Values from experiment

LaH6Au3C6N6O3 (P63/mcm, Z = 2, 213 K, diffraction) | measured | cell volume 720.8 Å³, or 14.42 Å³ per atom
ThNi2P2 (Pnma, 20 atoms per cell, Guinier powder X-ray diffraction) | measured | cell volume 317.2 Å³, or 15.86 Å³ per atom
ZrNiH (Cmcm, 12 atoms per cell, diffraction) | measured | cell volume 141.1 Å³, or 11.76 Å³ per atom
HoB4 (UB4 type, P4/mbm, Z = 4) | measured | cell volume 201.3 Å³, or 10.06 Å³ per atom
Cs3Mo2O6F3 (P63/mmc, Z = 2, diffraction) | measured | cell volume 533.8 Å³, or 19.06 Å³ per atom
GaS (α, hexagonal, P63/mmc, Z = 4) | measured | cell volume 172.3 Å³, or 21.54 Å³ per atom
Li2Sn5 (P4/mbm, Z = 2, diffraction) | measured | cell volume 329.9 Å³, or 23.56 Å³ per atom
Mn2Sb2O7 (P3121, 66 atoms per cell, diffraction) | measured | cell volume 779.1 Å³, or 11.80 Å³ per atom
Cs2CuF4 (K2NiF4 type, I4/mmm, Z = 2, diffraction) | measured | cell volume 272 Å³, or 19.43 Å³ per atom
HfNiSn (F-43m, 12 atoms per cell, laboratory powder XRD) | measured | cell volume 224.4 Å³, or 18.70 Å³ per atom
Mn3Al2(SiO4)3 (spessartine, Ia-3d, 160 atoms per cell) | measured | cell volume 1569 Å³, or 9.81 Å³ per atom
Y2CBr2 (P-3m1, 5 atoms per cell, powder XRD) | measured | cell volume 118.1 Å³, or 23.62 Å³ per atom
Be2Ti (C15, Fd-3m, Z = 8) | measured | cell volume 268.7 Å³, or 11.20 Å³ per atom
CeOs2Si2 (I4/mmm, Z = 2, structure refinement) | measured | cell volume 170.6 Å³, or 17.06 Å³ per atom
Co2TeO3Br2 (Pccn, 64 atoms per cell, single crystal, single-crystal diffraction) | measured | cell volume 1297 Å³, or 20.26 Å³ per atom
NdCrO4 (I41/amd, 24 atoms per cell, diffraction) | measured | cell volume 341.2 Å³, or 14.22 Å³ per atom